Formula & Symmetry & Case & Theory & Result & measured \\
\hline
rhombohedral magnesium sulfide & #160 & - & r²SCAN & shear modulus 21.1 GPa; Young's modulus 56.5 GPa; Poisson ratio 0.34; density 2.06 g/cm³; hydrostatic bulk modulus 59.8 GPa; universal anisotropy index 0.15 & MgS (Fm-3m): bulk modulus 78.9 GPa (powder, high-pressure equation of state); MgS (cubic, Fm-3m): density 2.68 g/cm³ (theoretical density) \\
monoclinic PtS2Se4Ta2 & #12 & - & r2SCAN+rVV10 & shear modulus 23.7 GPa; Young's modulus 60.5 GPa; Poisson ratio 0.28; density 8.15 g/cm³; hydrostatic bulk modulus 35.0 GPa; universal anisotropy index 4.4 & - \\
Mg2Ga2S5 & P-3m1 & at 300 K & r2SCAN+rVV10 & median speed (heat carriers along the best direction) 2.4 km/s; median lifetime (heat carriers along the best direction) 15 ps & - \\
monoclinic F5MnMo & #15 & - & r2SCAN+U & nearest neighbours (Mn–F) 2.02 Å; nearest neighbours (Mo–F) 2.04 Å & - \\
(001)-oriented orthorhombic AuLa5Se4 surface & #71 & terminated by half a layer of LaAu over LaSe & r2SCAN+rVV10 & work function 2.61 eV & - \\
BaPdSb2 & Cmcm & - & r²SCAN & superconducting temperature at other mu star (0.10) 0.24 K; superconducting temperature at other mu star (0.16) 0.00 K & - \\
CrAlH6 & R-3 & - & PET-OMat-S (machine-learned potential) & lowest optical phonon at the zone centre (negative if imaginary) 262.4 cm⁻¹ & - \\
Zn2Cu & P4/nmm & -3.6% biaxial strain in the (001) plane, other dimensions held & GGA-PBEsol & density of states within about 0.2 eV of the Fermi level 0.207 states/eV per atom & - \\
CaSe2O6 & P21/c & - & r²SCAN & mean Bader basin volume (Ca) 12.6 Å³; mean Bader basin volume (Se) 12.1 Å³; mean Bader basin volume (O) 17.4 Å³ & - \\
monoclinic AuBaScTe3 & #12 & - & r2SCAN+rVV10 & field gradient Vzz (Ba) 4.37 ×10²¹ V/m²; field gradient's asymmetry (Ba) 0.55; quadrupole coupling size (Ba) 24.9 MHz; highest NQR line (Ba) 13.1 MHz; field gradient Vzz (Sc) 1.75 ×10²¹ V/m²; field gradient's asymmetry (Sc) 0.24 & - \\
Y2AuSn2 & C2/m & - & r²SCAN & formation energy -0.82 eV/atom & - \\
rhombohedral MgMn2O6Sn & #146 & 300 K & r2SCAN+U & lattice thermal conductivity 8.0 W/(m K); isotopically pure lattice thermal conductivity 8.0 W/(m K); lattice thermal conductivity in 100 nm grains 4.6 W/(m K); lattice thermal diffusivity 2.7 mm²/s; isochoric heat capacity 2.92 MJ/(m³ K); heat capacity weighted anharmonic linewidth percent of frequency 1.5 & - \\